First-principles data

[r²SCAN+rVV10] CuAlP2Se6 (P1): calculated energy gap = 1.69 eV
[DFT (r2SCAN)] V3Sn (#223): net spin moment = 0.00 μB per atom
[HSEsol] Ba2ZrTiO6 (Amm2), +1% biaxial strain in the (100) plane: calculated lowest direct bandgap = 4.756 eV
[DFT-PBEsol] cubic Li3Bi: lowest zone-center optical phonon frequency (negative if imaginary) = 167.2 cm^-1
[HSE03] GeSSe, free-standing 2D crystal, two layers, turned 180°, Se over S (remark: doubtful: the step to a band edge, which was taken from another method's bands, may not hold here): calculated lowest direct bandgap = 0.924 eV
[DFT (r2SCAN)] HfNiBC (#6): density ρ = 9.91 g/cm^3, signed distance to the hull of all other phases (positive above) = 309 meV per atom, E_coh = 6.61 eV/atom, total DOS at the Fermi energy = 0.45 per eV per atom
[DFT (r2SCAN)] CdIn2 (#225): lowest zone-center optical phonon frequency (negative if imaginary) = 84.94 cm^-1
[DFT (LDA)] LiBC (#187): ΔHf = -0.42 eV/atom
[DFT-PBEsol] CaZn2Sb2 (#164), at 1.5 GPa: V/N = 24.1 A^3/atom [measured: CaZn2Sb2 (P-3m1) at ambient pressure: volume 25.50 Å³/atom (diffraction)]
[PET-MAD-S 1.6+D3(BJ) (machine-learned potential)] SnGeSb4Te8 (#8), free-standing 2D crystal, 1 layer: cleavage energy Ecl = 0.38 J/m^2
[hybrid DFT (HSE06)] zircon-type ScPO4 (I41/amd) (remark: without LO-TO splitting): highest-frequency Γ mode without LO–TO splitting = 1098 cm^-1
[DFT-PBEsol] ReB2-type WB2 (P63/mmc): electrical resistivity at 300 K = 10.0 uOhm cm
[DFT (r2SCAN)] Li2CdGe (#216): V/N = 16.7 A^3/atom
[DFT (r2SCAN)] monoclinic wolframite ScNbO4: high-frequency dielectric constant ε∞ = 4.98, wavenumber of the lowest optical phonon at the Γ point = 140 cm^-1, highest phonon frequency at Γ with the non-analytical term correction = 850 cm^-1, mean polar phonon frequency = 256 cm^-1
[DFT (r2SCAN)] CoPS (#31): r2SCAN electronic dielectric constant = 17.02
[DFT (r2SCAN)] Th2USb2As3 (#129): maximum local moment m_max = 2.35 μB, magnitude of the spin polarisation of the Fermi-level density of states = 33 %
[DFT-PBEsol] ordered Cd0.25Zn0.75Se (#6): calculated energy gap = 0.94 eV [measured: Cd0.25Zn0.75Se (alloy, F-43m): band gap 2.46 eV (film, 15 K, photoluminescence)]
[DFT-PBEsol] TaIrCo2 (#123) (remark: without LO-TO splitting): highest-frequency Γ mode without LO–TO splitting = 245 cm^-1
[r²SCAN+rVV10] AgScSe2 (#5): net spin moment = 0.00 μB per atom
[DFT (r2SCAN)] SrHF (#189): isochoric thermal pressure coefficient γV at room temperature from r²SCAN = 4.08 MPa/K
[PET-OMAD-S (machine-learned potential)] NaLiNb2O6 (#146), -0.5% biaxial strain in the (10-10) plane: total energy per atom referenced to zero strain = 0.375 meV per atom, avg. in-plane stress (+ = tension) = -1.073 GPa
[r²SCAN+U] FeTaV2O8 (#71): density ρ = 6.16 g/cm^3
[r²SCAN+rVV10] Ba2LaCl7 (#15): ΔHf = -2.95 eV/atom
[r²SCAN+rVV10] TlCu2Br3 (#36): net spin moment = 0.00 μB per atom
[HSE06+D3] CuSi2P3 (#36): V/N = 17.3 A^3/atom
[DFT-PBE] La4S5O (Cm): incompressibility = 62 GPa
[DFT (r2SCAN)] Ca2MnCoSi2 (#115) (remark: the magnetic order is undecided): maximum local moment m_max = 3.32 μB, magnetic polarization J = 0.21 T, magnitude of the spin polarisation of the Fermi-level density of states = 52 %
[DFT-PBEsol] Ga3AlAs4 (P-4m2): lowest zone-center optical phonon frequency (negative if imaginary) = 67.69 cm^-1
[DFT (r2SCAN)] ScInN2 (P3m1): cell parameter a = 3.546 angstrom, cell length c = 5.485 angstrom, density ρ = 5.221 g/cm^3, average nearest-neighbor distance = 2.118 angstrom, shortest interatomic distance = 2.102 angstrom
[DFT-PBE] K4PbO4 (P-1), no spin: density ρ = 3.61 g/cm^3, E_coh = 3.37 eV/atom
[DFT (r2SCAN)] Li2Cd3SiAs4 (#5): density ρ = 5.10 g/cm^3, signed distance to the hull of all other phases (positive above) = 46 meV per atom, E_coh = 2.64 eV/atom
[SevenNet-0 (machine-learned potential)] NaCl-type SrS, +1.5% biaxial strain in the (001) plane, other dimensions held: total energy per atom referenced to zero strain = 4.562 meV per atom, avg. in-plane stress (+ = tension) = 1.669 GPa